orthorhombic Rh3Pt2Ga3 (space group Immm) by r²SCAN => modulus of rigidity (G) 56.2 GPa, Young's modulus 155 GPa, negative ratio of transverse to axial strain 0.38, density 13.3 g/cm3, bulk modulus −V(∂P/∂V) 214 GPa, Ranganathan–Ostoja-Starzewski anisotropy index 2.0
NH4LiPO3F (space group P21/c), electrons by HSE06 with spin–orbit coupling => absolute Seebeck coefficient S(T = 600 K) at doping level N = 1e+18 cm⁻³ -502 uV/K, absolute Seebeck coefficient S(T = 600 K) at doping level N = 1e+19 cm⁻³ -306 uV/K, absolute Seebeck coefficient S(T = 600 K) at doping level N = 1e+20 cm⁻³ -130 uV/K
trigonal TlRhVCl6 (space group P312) by HSE06 => calculated bandgap energy 1.67 eV
tetragonal TaNb14Ru (space group P4/mmm) by r²SCAN => ρλ product along the least favorable axis 6.12 ×10⁻¹⁶ Ω m²
monoclinic Ca2ScNpN4 (space group P2/m) by r²SCAN => electron DOS effective mass 0.31 m₀, N_c at 300 K 4.2e+18 cm⁻³, energy separation to the next conduction band of the same spin 0.85 eV, spin splitting between the conduction band edges 0.18 eV, m_h 1.7 m₀, hole density-of-states effective mass 2.3 m₀
alpha-TeO2 (space group P41212), Cu_{i} defect by r2SCAN with HSE06 band edges => E(3+/2+) - E_VBM 0.23 eV, E_CBM - E(3+/2+) 3.93 eV, E(2+/+) - E_VBM 1.48 eV, E_CBM - E(2+/+) 2.68 eV, E(+/-) - E_VBM 2.88 eV, E_CBM - E(+/-) 1.28 eV
3C-SiC by HSEsol => lattice parameter a 4.334 Å [lab value: a = 4.36 Å (3C, 298 K)]
trigonal TiMoAs2 (space group P-3m1) by r²SCAN => ρλ product along the least favorable axis 22.9 ×10⁻¹⁶ Ω m²
wollastonite-2M (CaSiO3), P_{Si} defect, 4e position (0.23, 0.16, 0.91), grown under conditions most conducive to this defect by r2SCAN with HSE06 band edges => energy of formation for net charge +1 with the electron chemical potential at the VBM -3.20 eV, energy of formation for net charge -1 with the electron chemical potential at the VBM 7.12 eV
Li4SeO5 (space group C2/c), Cu on Li's site, site 8f at 0.11 0.17 0.44, in the growth that favours it most by r2SCAN with HSE06 band edges => formation energy for E_F in the middle of the band gap 1.80 eV
monoclinic K3Ba2NpSe6 (space group C2/m) by r2SCAN+rVV10 => n(K 3p) per atom summed over filled states 6.0, centre of gravity of the occupied K 3p states with respect to the top of the valence band -13.19 eV, n(Ba 5p) per atom summed over filled states 6.0, centre of gravity of the occupied Ba 5p states with respect to the top of the valence band -12.12 eV, n(Np 6d) per atom summed over filled states 2.5, n(Np 5f) per atom summed over filled states 3.9
monoclinic AsO2 (space group P21/m) by HSE06 => calculated single-layer band gap 5.19 eV
C30H22N2S6 (space group P-1) by r2SCAN+rVV10 => m_e* 1.60 m₀
Zn2TiO4 (space group P4322), Ti vacancy by r2SCAN with HSE06 band edges (remark: further charges may be stable) => zero-phonon line (ZPL) for hole capture at q = -4 2.16 eV, E_rel (h⁺ capture at q = -4) 0.54 eV, mean phonon energy ħω for hole capture at q = -4 48 meV, lower bound on the HR factor for hole capture at charge -4 11.3, classical barrier for nonradiative hole capture in charge state -4 1.21 eV, photoluminescence peak energy for radiative recombination of a valence-band hole with the defect in charge state -4 1.62 eV
monoclinic Y2Br5 (space group P21/m) by r2SCAN+rVV10 => calculated smallest direct band-gap energy E_g,dir 0.81 eV
ScNi2Ir (space group P4/mmm) by r2SCAN with spin–orbit coupling => spin magnetisation 0.20 T
Ga2Se5 (space group I4/m) by r2SCAN with spin–orbit coupling => undoped Seebeck coefficient α at 900 K (scattering rate ∝ DOS) -755 uV/K
orthorhombic CsCuBrCl (space group Cmcm) by r2SCAN+rVV10 shifted to the HSE06 gap => E_onset (direct absorption, α = 1/μm) 3.45 eV, calculated absorption onset relative to the band gap 0.09 eV, E_onset (direct absorption, α = 10/μm) 4.72 eV, direct-transition absorption coefficient α(589 nm) 0.00 per μm, theoretical maximum power conversion efficiency of a 0.5 μm thick solar cell from direct absorption 1.5 %
rhombohedral Cr3MnSe8 (space group R-3m) by OFR2 => mean density of states in a window of roughly ±0.4 eV centred on E_F 0.514 states/eV per atom, spin polarization near the Fermi level 61.48 %, maximum local spin moment 3.095 Bohr magnetons
rhombohedral Ca3TiNb3N8 (space group R-3m) by r²SCAN (remark: metallic, and in good metals electrons carry most of the heat) => bulk-to-shear modulus ratio 1.38, longitudinal speed of sound 8.58 km/s, shear sound velocity 5.21 km/s, average sound speed v_avg 5.76 km/s, Debye temperature 739 K, κ_min 2.0 W/m·K
tetragonal PtCu6Au (space group P4/mmm) by r²SCAN => imaginary part of the interband dielectric function at 3 eV 9.2, imaginary part of the interband dielectric function at 5 eV 4.9
tetragonal FePdBr4 (space group I-4) by r2SCAN+U+rVV10 => convex hull distance ΔE_hull 92 meV/atom, density 4.75 g/cm3
LaAuSn (space group P-6m2) by r²SCAN => heat of formation -0.91 eV atom⁻¹
trigonal KAgSnCl6 (space group P312) by PET-OMat-S (machine-learned potential) => volume 31.5 Å³/atom
orthorhombic Cs2Bi2MnS5 (space group Pnma) by r2SCAN+rVV10 => calculated logarithmic volume derivative of the minimum direct bandgap -0.30 eV, d ln μ/d ln V of the magnetic moment μ 0.04, bulk modulus −V(∂P/∂V) 33.1 GPa
LaMgAuTe3 (space group P21/m) by r2SCAN+rVV10 => convex hull distance ΔE_hull 67 meV/atom, energy of cohesion 3.99 eV atom⁻¹, density 7.21 g/cm3, E_form (SOC) -1.090 eV atom⁻¹
trigonal Sc2TiGa (space group P-3m1) by r²SCAN => heat of formation -0.36 eV atom⁻¹
CrVO3 (space group R-3) by r2SCAN+U => modulus of rigidity (G) 109 GPa, Young's modulus 281 GPa, negative ratio of transverse to axial strain 0.30, density 5.05 g/cm3, bulk modulus −V(∂P/∂V) 229 GPa, Ranganathan–Ostoja-Starzewski anisotropy index 0.08
C2H2N6O4 (space group P21/c), at 4 GPa by HSE06+D3(BJ) => volume 9.5 Å³/atom [lab value: C2H2N6O4 (P21/c) at ambient pressure: volume = 11.47 Å³/atom (293 K, diffraction)]
rhombohedral Ba6NiPdAu2 (space group R3) by r²SCAN => volume 41.3 Å³/atom
monoclinic Ag2CuPuO6 (space group C2/m) by r²SCAN => saturation magnetic polarisation J_s 0.090 T, DOS spin polarization at E_F 79 %
monoclinic MgPSe2S (space group C2/m) by r2SCAN+rVV10 => zz component of the Mg electric-field-gradient tensor in its principal axis system -0.21 ×10²¹ V/m², η_Q(Mg) 0.14, magnitude of the Mg quadrupole coupling constant 1.03 MHz, highest zero-field quadrupole resonance frequency of the Mg nuclei 0.309 MHz, zz component of the P electric-field-gradient tensor in its principal axis system 0.31 ×10²¹ V/m², η_Q(P) 0.88